Simulation summary

| formula | symmetry | system | experiment | method | remark | result |
|---|---|---|---|---|---|---|
| Sr3CaTe4 | Cmmm | at 300 K | - | r²SCAN+rVV10 | - | lattice heat conductivity 7.2 W/mK; κL (isotopically pure) 7.3 W/mK; lattice thermal conductivity κL for 100 nm grains 4.5 W/mK; lattice thermal diffusivity αL 6.3 mm²/s; isochoric heat capacity Cv 1.13 MJ/(m³ K); anharmonic phonon linewidth as a percentage of phonon frequency (weighted by heat capacity) 1.1 |
| Ba₂OTe | Cmcm | T/K = 300 | - | r²SCAN+rVV10 | - | lattice heat conductivity 1.5 W/mK; κL (isotopically pure) 1.5 W/mK; lattice thermal conductivity κL for 100 nm grains 1.2 W/mK; lattice thermal diffusivity αL 1.2 mm²/s; isochoric heat capacity Cv 1.19 MJ/(m³ K); anharmonic phonon linewidth as a percentage of phonon frequency (weighted by heat capacity) 3.6 |
| CuO | P4₂/mmc | T/K = 600 | - | r2SCAN meta-GGA | - | lattice thermal conductivity κL in the a direction 25 W/mK; κ_lat (b axis) 25 W/mK; κL,c 15 W/mK |
| CaTe₃O₈ | C2/c | T/K = 600 | - | r2SCAN meta-GGA | - | lattice thermal conductivity κL in the a direction 2.2 W/mK; κ_lat (b axis) 1.5 W/mK; κL,c 2.9 W/mK |
| ordered Hg₀.₅Zn₀.₅Te | Pmn2₁ | T/K = 300 | - | r²SCAN+rVV10 | - | lattice thermal conductivity κL in the a direction 1.3 W/mK; κ_lat (b axis) 0.80 W/mK; κL,c 0.96 W/mK |
| Ag3P11 | Cm | at 600 K | - | r2SCAN meta-GGA | - | lattice thermal conductivity κL in the a direction 1.3 W/mK; κ_lat (b axis) 1.1 W/mK; κL,c 0.93 W/mK |
| alarsite (AlAsO₄) | - | T/K = 300 | - | r2SCAN meta-GGA | - | lattice heat conductivity 4.5 W/mK; κL (isotopically pure) 4.5 W/mK; lattice thermal conductivity κL for 100 nm grains 3.2 W/mK; lattice thermal diffusivity αL 2.2 mm²/s; isochoric heat capacity Cv 2.01 MJ/(m³ K); anharmonic phonon linewidth as a percentage of phonon frequency (weighted by heat capacity) 1.9 |
| RhTaO₄ | I4₁md | T/K = 600 | - | r2SCAN meta-GGA | - | lattice thermal conductivity κL in the a direction 7.0 W/mK; κ_lat (b axis) 7.0 W/mK; κL,c 6.9 W/mK |
| LaAs2P | Pm | at 300 K | - | r2SCAN meta-GGA | metallic, and in good metals electrons carry most of the heat; the lattice part leaves out scattering by electrons, so may be too high | lattice heat conductivity 5.6 W/mK; κL (isotopically pure) 5.6 W/mK; lattice thermal conductivity κL for 100 nm grains 3.9 W/mK; lattice thermal diffusivity αL 3.4 mm²/s; isochoric heat capacity Cv 1.64 MJ/(m³ K); anharmonic phonon linewidth as a percentage of phonon frequency (weighted by heat capacity) 1.0 |
| 1T-SnSe₂ | - | T/K = 300 | thermal conductivity 0.9 W/(m K) (single crystal, along c, 300 K, laser flash) | r²SCAN+rVV10 | - | lattice heat conductivity 7.0 W/mK; κL (isotopically pure) 7.1 W/mK; lattice thermal conductivity κL for 100 nm grains 4.6 W/mK; lattice thermal diffusivity αL 4.6 mm²/s; isochoric heat capacity Cv 1.51 MJ/(m³ K); anharmonic phonon linewidth as a percentage of phonon frequency (weighted by heat capacity) 1.5 |
| Ba₂FeInO₅ | Cmc2₁ | T/K = 300 | - | r²SCAN+U | - | lattice thermal conductivity κL in the a direction 3.7 W/mK; κ_lat (b axis) 1.6 W/mK; κL,c 1.9 W/mK |
| Cu₂MgO₃ | Pmmn | T/K = 600 | - | r2SCAN meta-GGA | - | lattice thermal conductivity κL in the a direction 10 W/mK; κ_lat (b axis) 7.9 W/mK; κL,c 6.0 W/mK |
| Bi2Se2S | R-3m | at 600 K | - | r²SCAN+rVV10 | - | lattice thermal conductivity κL in the a direction 1.6 W/mK; κ_lat (b axis) 1.6 W/mK |
| Ba2Ca2P2O | I4/mmm | at 300 K | - | r²SCAN+rVV10 | - | lattice thermal conductivity κL in the a direction 5.3 W/mK; κ_lat (b axis) 5.3 W/mK; κL,c 3.0 W/mK |
| Ca₃B₂N₄ | Pnnm | T/K = 300 | - | r2SCAN meta-GGA | - | lattice thermal conductivity κL in the a direction 1.5 W/mK; κ_lat (b axis) 1.6 W/mK; κL,c 1.7 W/mK |
| CaV₂O₅ | Pmmn | T/K = 600 | - | r²SCAN+U | - | lattice heat conductivity 3.4 W/mK; κL (isotopically pure) 3.4 W/mK; lattice thermal conductivity κL for 100 nm grains 3.0 W/mK; lattice thermal diffusivity αL 1.1 mm²/s; isochoric heat capacity Cv 3.02 MJ/(m³ K); anharmonic phonon linewidth as a percentage of phonon frequency (weighted by heat capacity) 3.5 |
| Zr₃Ni₄Bi₂Sb₂ | I4̄2m | T/K = 300 | - | r2SCAN meta-GGA | - | lattice thermal conductivity κL in the a direction 6.4 W/mK; κ_lat (b axis) 6.4 W/mK; κL,c 5.9 W/mK |
| BaGa₂Ge₂O₈ | P2₁/c | T/K = 600 | - | r2SCAN meta-GGA | - | lattice heat conductivity 1.4 W/mK; κL (isotopically pure) 1.4 W/mK; lattice thermal conductivity κL for 100 nm grains 1.2 W/mK; lattice thermal diffusivity αL 0.57 mm²/s; isochoric heat capacity Cv 2.39 MJ/(m³ K); anharmonic phonon linewidth as a percentage of phonon frequency (weighted by heat capacity) 5.0 |
| MgGeSb2 | I-42d | at 300 K | - | r²SCAN+rVV10 | - | lattice heat conductivity 8.0 W/mK; κL (isotopically pure) 8.1 W/mK; lattice thermal conductivity κL for 100 nm grains 3.6 W/mK; lattice thermal diffusivity αL 6.4 mm²/s; isochoric heat capacity Cv 1.26 MJ/(m³ K); anharmonic phonon linewidth as a percentage of phonon frequency (weighted by heat capacity) 0.85 |
| Gd₃AlVS₇ | P6₃ | T/K = 300 | - | r2SCAN meta-GGA | - | lattice heat conductivity 2.0 W/mK; κL (isotopically pure) 2.0 W/mK; lattice thermal conductivity κL for 100 nm grains 1.4 W/mK; lattice thermal diffusivity αL 1.1 mm²/s; isochoric heat capacity Cv 1.78 MJ/(m³ K); anharmonic phonon linewidth as a percentage of phonon frequency (weighted by heat capacity) 1.6 |
| titanite-type CaSi₂O₅ | C2/c | T/K = 600 | - | r2SCAN meta-GGA | - | lattice heat conductivity 5.8 W/mK; κL (isotopically pure) 5.8 W/mK; lattice thermal conductivity κL for 100 nm grains 4.8 W/mK; lattice thermal diffusivity αL 1.6 mm²/s; isochoric heat capacity Cv 3.59 MJ/(m³ K); anharmonic phonon linewidth as a percentage of phonon frequency (weighted by heat capacity) 2.9 |
| Cd₂BeO₃ | Cmc2₁ | T/K = 300 | - | r2SCAN meta-GGA | - | lattice heat conductivity 5.7 W/mK; κL (isotopically pure) 5.8 W/mK; lattice thermal conductivity κL for 100 nm grains 3.4 W/mK; lattice thermal diffusivity αL 2.2 mm²/s; isochoric heat capacity Cv 2.59 MJ/(m³ K); anharmonic phonon linewidth as a percentage of phonon frequency (weighted by heat capacity) 2.5 |
| MgAlCrS₄ | Imma | T/K = 600 | - | r2SCAN meta-GGA | - | lattice heat conductivity 6.9 W/mK; κL (isotopically pure) 6.9 W/mK; lattice thermal conductivity κL for 100 nm grains 4.5 W/mK; lattice thermal diffusivity αL 3.2 mm²/s; isochoric heat capacity Cv 2.12 MJ/(m³ K); anharmonic phonon linewidth as a percentage of phonon frequency (weighted by heat capacity) 1.9 |
| Ag₂MgSnTe₄ | I4̄ | T/K = 300 | - | r²SCAN+rVV10 | - | lattice heat conductivity 1.1 W/mK; κL (isotopically pure) 1.1 W/mK; lattice thermal conductivity κL for 100 nm grains 0.66 W/mK; lattice thermal diffusivity αL 0.87 mm²/s; isochoric heat capacity Cv 1.21 MJ/(m³ K); anharmonic phonon linewidth as a percentage of phonon frequency (weighted by heat capacity) 4.8 |
| GaAl₂Te₃ | C2/m | T/K = 600 | - | r²SCAN+rVV10 | - | lattice heat conductivity 2.6 W/mK; κL (isotopically pure) 2.6 W/mK; lattice thermal conductivity κL for 100 nm grains 1.8 W/mK; lattice thermal diffusivity αL 2.0 mm²/s; isochoric heat capacity Cv 1.31 MJ/(m³ K); anharmonic phonon linewidth as a percentage of phonon frequency (weighted by heat capacity) 2.1 |
| Be2GeSiP4 | I-4 | at 300 K | - | r2SCAN meta-GGA | - | lattice thermal conductivity κL in the a direction 78 W/mK; κ_lat (b axis) 78 W/mK; κL,c 73 W/mK |
| 4H-ZnSe | P63mc | at 300 K | ZnSe (cubic, F-43m): thermal conductivity 18 W/(m K) (single crystal) | r2SCAN meta-GGA | - | lattice heat conductivity 15 W/mK; κL (isotopically pure) 16 W/mK; lattice thermal conductivity κL for 100 nm grains 7.0 W/mK; lattice thermal diffusivity αL 8.9 mm²/s; isochoric heat capacity Cv 1.73 MJ/(m³ K); anharmonic phonon linewidth as a percentage of phonon frequency (weighted by heat capacity) 0.95 |
| CaMg₁₄CoO₁₆ | P4/mmm | T/K = 300 | - | r²SCAN+U | - | lattice thermal conductivity κL in the a direction 21 W/mK; κ_lat (b axis) 21 W/mK; κL,c 20 W/mK |
| BaTa2O6 | Pbam | at 600 K | - | r2SCAN meta-GGA | - | lattice thermal conductivity κL in the a direction 1.6 W/mK; κ_lat (b axis) 1.5 W/mK; κL,c 4.9 W/mK |
| ScBr3 | R-3 | at 300 K | - | r²SCAN+rVV10 | - | lattice heat conductivity 1.8 W/mK; κL (isotopically pure) 1.8 W/mK; lattice thermal conductivity κL for 100 nm grains 1.4 W/mK; lattice thermal diffusivity αL 1.4 mm²/s; isochoric heat capacity Cv 1.32 MJ/(m³ K); anharmonic phonon linewidth as a percentage of phonon frequency (weighted by heat capacity) 2.3 |
| La2O(CN2)2 | C2/c | at 300 K | - | r2SCAN meta-GGA | - | lattice heat conductivity 3.5 W/mK; κL (isotopically pure) 3.5 W/mK; lattice thermal conductivity κL for 100 nm grains 2.5 W/mK; lattice thermal diffusivity αL 1.7 mm²/s; isochoric heat capacity Cv 2.10 MJ/(m³ K); anharmonic phonon linewidth as a percentage of phonon frequency (weighted by heat capacity) 2.5 |
| Mg₃MnO₂(BO₃)₂ | C2/m | T/K = 600 | - | r²SCAN+U | - | lattice thermal conductivity κL in the a direction 5.9 W/mK; κ_lat (b axis) 14 W/mK; κL,c 10 W/mK |